How well do first-principles methods describe anatase TiO2 (I41/amd)?

Electronic dielectric constant
- measured: 6.25 (anatase, at 600 nm)
- calculated, DFT (LDA): 6.735
- calculated, DFT-PBEsol: 6.716
- calculated, r²SCANh: 5.55
- calculated, PBEsol+D3(BJ): 6.654
- calculated, r²SCAN with independent particles and G0W0's gap: 5.24
- calculated, DFT-HSE06: 5.29
- calculated, r²SCAN+D3(BJ): 6.007
- calculated, r²SCAN+D3(BJ)-ATM: 6.009
- calculated, PBEsol+U: 6.092
- calculated, r²SCAN shifted to the HSE06 gap: 5.28
- calculated, DFT-PBE: 6.715
- calculated, DFT-r2SCAN: 6.01

Cohesive energy
- measured: 6.5625 eV per atom (anatase, 0 K)
- calculated, the RPA on formation and cohesion (on r²SCAN's orbitals): 6.35 eV/atom
- calculated, r²SCAN+rVV10: 6.91 eV/atom
- calculated, DFT-r2SCAN: 6.78 eV/atom
- calculated, DFT-PBE: 6.89 eV/atom

Heat capacity at 300 K
- measured: 56.7 J/(mol K) (heat capacity, anatase, 298 K)
- calculated, PET-OMAD-S (machine-learned potential): 56.61 J/(K mol TiO2)
- calculated, DFT-PBEsol: 56.22 J/(K mol TiO2)
- calculated, DFT-r2SCAN: 55.38 J/(K mol TiO2)
- calculated, PET-OMAD, quasi-harmonic to first order, at constant pressure (on a structure that the potential relaxed and DFT didn't), by a learned potential: 57.3 J/(K mol TiO2)
- calculated, PBEsol, quasi-harmonic to first order, at constant pressure, with the electrons' part, if any: 56.7 J/(K mol TiO2)

Highest zone-center phonon (calculated without LO-TO splitting)
- measured: 639 cm⁻¹ (anatase, powder, Raman)
- calculated, rev-vdW-DF2: 611 cm⁻¹
- calculated, LAK: 633 cm⁻¹
- calculated, DFT-PBE: 601.5 cm⁻¹
- calculated, DFT-r2SCAN: 631 cm⁻¹
- calculated, r²SCAN, harmonic: 631 cm⁻¹
- calculated, PBE0: 640 cm⁻¹
- calculated, DFT (LDA): 640.7 cm⁻¹
- calculated, DFT-PBEsol: 621.4 cm⁻¹
- calculated, r²SCAN+D3: 636 cm⁻¹
- calculated, MACE-MPA-0+D3(BJ) (machine-learned potential): 565.7 cm⁻¹
- calculated, rigid-ion Morse (force field): 775.6 cm⁻¹
- calculated, RPBE: 581 cm⁻¹
- calculated, PET-OMat-S+D3(BJ) (machine-learned potential): 619.4 cm⁻¹
- calculated, PET-MAD, harmonic, on a structure that the potential relaxed and DFT didn't: 606 cm⁻¹

Entropy at 300 K
- measured: 50 J/(mol K) (standard entropy, anatase, 298.15 K)
- measured: 49.9 J/(mol K) (standard entropy, anatase, 298.15 K)
- calculated, DFT-r2SCAN: 49.5 J/(K mol TiO2)
- calculated, PET-OMAD-S (machine-learned potential): 52.35 J/(K mol TiO2)
- calculated, DFT-PBEsol: 51.87 J/(K mol TiO2)

Bulk modulus
- measured: 178 GPa (powder, high-pressure X-ray diffraction)
- calculated, Buckingham (force field): 176.4 GPa
- calculated, SevenNet-0 (machine-learned potential): 177.3 GPa
- calculated, GFN1-xTB (tight binding): 126 GPa
- calculated, r²SCAN+U+rVV10: 200 GPa
- calculated, r²SCAN+rVV10: 201 GPa
- calculated, DFT-r2SCAN: 199 GPa
- calculated, MACE-MPA-0+D3(BJ) (machine-learned potential): 181.1 GPa
- calculated, DFT-PBEsol: 190.4 GPa
- calculated, MACE-MPA-0 (machine-learned potential): 175.9 GPa
- calculated, PET-OMAD-S (machine-learned potential): 190.5 GPa
- calculated, DFT (LDA): 192.7 GPa
- calculated, LDA+U: 194.1 GPa
- calculated, DFT-PBE: 180.8 GPa
- calculated, r²SCAN+U: 198 GPa